With DFT (r2SCAN), we obtain for tetragonal potassium palladium hydride (KPdH2) in No. 123 a computed electronic band gap of 0.00 eV.
With DFT (r2SCAN), we obtain for epsilon-ZrH2 an average volume per atom of 9.2 Å³ per atom. In experiments on it, the volume is 9.25 Å³/atom (diffraction).
With DFT (r2SCAN), we obtain for IrAsTe in P213 a density ρ of 10.98 g cm⁻³, an E_hull (compound itself excluded from the hull) of -52 meV per atom and a cohesive energy per atom of 4.59 eV atom⁻¹. When IrAsTe (pyrite-type derivative) is measured, the density is 11.19 g/cm³ (298 K, X-ray density).
With DFT (r2SCAN), we obtain for orthorhombic vanadium iron boride (VFeB3) in No. 63 a rigidity modulus of 222 GPa and a modulus of elasticity of 525 GPa.
Calculations on cubic Nb in No. 229 with DFT (r2SCAN) yield a total EPC strength λ of 1.580 and an electronic MFP λ_e (T = 300 K) of 2.399 nm. As measured, it has an electron–phonon coupling constant of 1.04 (bcc, tunnelling, proximity electron tunneling spectroscopy).
With r²SCAN, averaged at 300 K, we obtain for zincblende ZnS in No. 216 an avg. m_h* of 0.76 mₑ. Measurements on it find a hole mass of 0.59 m_e (zincblende, 300 K).
With r²SCAN+U+rVV10, we obtain for monoclinic beryllium tungsten chloride (BeWCl5) in No. 12 an average volume per atom of 25.6 Å³ per atom.
With DFT (PBE), we obtain for CsNbI3 in P63/mmc a density ρ of 4.89 g cm⁻³ and a cohesive energy per atom of 3.10 eV atom⁻¹.
Calculations on Cs2SnF6 in P-3m1 with DFT (r2SCAN) yield a ΔH_f of -3.02 eV atom⁻¹.
Calculations on orthorhombic ordered ZrNI0.5Cl0.5 in No. 25 with r²SCAN+rVV10 yield a density ρ of 4.69 g cm⁻³, an E_hull (compound itself excluded from the hull) of 40 meV per atom and a cohesive energy per atom of 5.94 eV atom⁻¹.
Calculations on monoclinic bismuth hafnium tantalum oxide (BiHfTaO6) in No. 7 with DFT (r2SCAN) yield a density ρ of 9.41 g cm⁻³, an E_hull (compound itself excluded from the hull) of 55 meV per atom and a cohesive energy per atom of 6.57 eV atom⁻¹.
With DFT (PBEsol), we obtain for cubic intermetallic Ta3Sn in No. 223 a DOS near E_F (about ±0.2 eV) of 1.123 states/eV per atom.
With r²SCAN linear response, we obtain for tetragonal potassium cobalt palladium fluoride (K2CoPdF6) in No. 123 a spin-wave bandwidth (linear response) of 346 meV, a θ_CW (linear response) of -444 K and a spin-wave velocity (linear response) of 41.4 km/s.
Calculations on trigonal Dy2CBr2 in No. 164 with DFT (PBE) yield a ΔH_f of -1.31 eV atom⁻¹.
With DFT (r2SCAN), we obtain for rhombohedral LiGeCl3 in No. 148 an average volume per atom of 26.0 Å³ per atom.
Calculations on rhombohedral cesium samarium oxide (Cs2Sm4O7) in No. 155 with DFT (r2SCAN) yield a density ρ of 4.56 g cm⁻³ and an E_hull (compound itself excluded from the hull) of 267 meV per atom.
With r²SCAN+U, we obtain for LiMnF3 in Pm-3m a density ρ of 4.19 g cm⁻³ and an E_hull (compound itself excluded from the hull) of 329 meV per atom.
Calculations on tetragonal ordered AlP0.5Sb0.5 in No. 115 with PBE0 yield a computed electronic band gap of 1.87 eV.
Calculations on trigonal indium gold copper antimonide (InAuCuSb) in No. 156 with PET-OMat-S (machine-learned potential) (remark: without LO-TO splitting) yield a highest Γ-point phonon frequency of 191 1/cm.
With PET-OMat-S (machine-learned potential), we obtain for Al2ZnO4 spinel (at 3 GPa) an average κ_L at room temperature of 25.49 W/m·K and a lattice thermal conductivity (κ_xx + κ_yy + κ_zz)/3 at room temperature with one isotope per element of 26.24 W/m·K. Experiment gives Al2ZnO4 (Fd-3m) at ambient pressure a thermal conductivity of 27.3 W/(m K) (ceramic, 97.0% dense, xenon flash).
Calculations on monoclinic rubidium hafnium oxide (Rb2Hf3O7) in No. 10 with r²SCAN+rVV10 yield a static dielectric constant of 15.3.
With r²SCAN+rVV10, we obtain for orthorhombic FeOBr in No. 59 a density ρ of 4.73 g cm⁻³ and a cohesive energy per atom of 4.33 eV atom⁻¹.
Calculations on monoclinic S3Cl2 in No. 15 with r²SCAN+rVV10 yield a density ρ of 2.13 g cm⁻³, an E_hull (compound itself excluded from the hull) of 44 meV per atom and a cohesive energy per atom of 2.54 eV atom⁻¹.
With PBE+D3(BJ), we obtain for a nanosheet of stage-2 lithiated graphite (LiC12) (1-layer) a cleavage energy of 0.33 J m⁻².
With r²SCAN+U+rVV10, we obtain for Mn(OH)F2 in Imm2 a total magnetic moment per atom of 0.00 μ_B/atom.
Calculations on trigonal intermetallic AgAl in No. 164 with PET-OMAD-S (machine-learned potential) (remark: without LO-TO splitting) yield a highest Γ-point phonon frequency of 320 1/cm.
Calculations on OsSeS in Pca21 with DFT (r2SCAN) yield a density ρ of 10.20 g cm⁻³, an E_hull (compound itself excluded from the hull) of 20 meV per atom, a cohesive energy per atom of 4.90 eV atom⁻¹ and a density of states at the Fermi energy of 0.01 per eV per atom.
Calculations on cubic manganese iron arsenide (MnFeAs) in No. 216 with DFT (PBE) yield a maximum magnetic moment on an individual atom of 2.52 μ_B, a magnetisation μ_0M of 0.56 T, an unsigned degree of spin polarisation at E_F of 100 % and an energetic preference for ferromagnetism over the lowest-lying alternative ordering of 2 meV per magnetic atom. As measured, MnFeAs (Cu2Sb type, P4/nmm) has an ordered moment of 3.6 μB (for Mn, M(II) site, mainly Mn).
Calculations on ZrGe in Pnma with DFT (r2SCAN) yield a density ρ of 7.23 g cm⁻³, an E_hull (compound itself excluded from the hull) of -27 meV per atom, a cohesive energy per atom of 5.66 eV atom⁻¹ and a density of states at the Fermi energy of 0.17 per eV per atom.
Calculations on CuI containing 10^15 Zn atoms/cm³, grown at 300 °C and anion richness 1 (0 = anion-poor, 1 = anion-rich) with VASP (PBEsol with hybrid band edges) yield a common logarithm of the number of holes per cubic centimeter of 19.34 and a log10 of the compensating charge density in e/cm³ of 17.39.
With HSE06@PBE, we obtain for tetragonal potassium mercury oxide (K2HgO2) in No. 139 a computed E_g (direct) of 3.740 eV.
With DFT (LDA), we obtain for Al4P3As in Amm2 (remark: doubtful) a static dielectric constant of 10.7.